Computed values

We ran vdW-DF3-opt2 on In2AlPSb2 (I-4m2) (remark: doubtful: the gap is so narrow that the bands may be crossed or inverted) and found that its calculated smallest direct gap is 0.107 eV.
We ran r2SCANh on ilmenite AgSbO3 (R-3) and found that its volume is 14 Å³ per atom. In experiments on AgSbO3 (Fd-3m), the volume is 13.44 Å³/atom (298 K, diffraction).
We ran r2SCAN meta-GGA on Y₂CoPt₃Ga₄ (#115) and found that its mean Bader basin volume (Y) is 15.5 Å³, its mean Bader basin volume (Co) is 15.0 Å³, its mean Bader basin volume (Pt) is 25.2 Å³ and its mean Bader basin volume (Ga) is 14.4 Å³.
We ran PET-OMat-S+D3(BJ) (machine-learned potential) on MgVI₃Br (#12) and found that its shear modulus (Hill average) is 11.82 GPa, its Young's modulus (Hill average) is 29.55 GPa, its highest zone-centre vibration of the computed cell is 259.3 cm⁻¹, its energy of mixing from MgVI4 and MgVBr4 in the P2/m structure is 6.813 meV/atom and its Poisson's ratio (Hill average) is 0.250.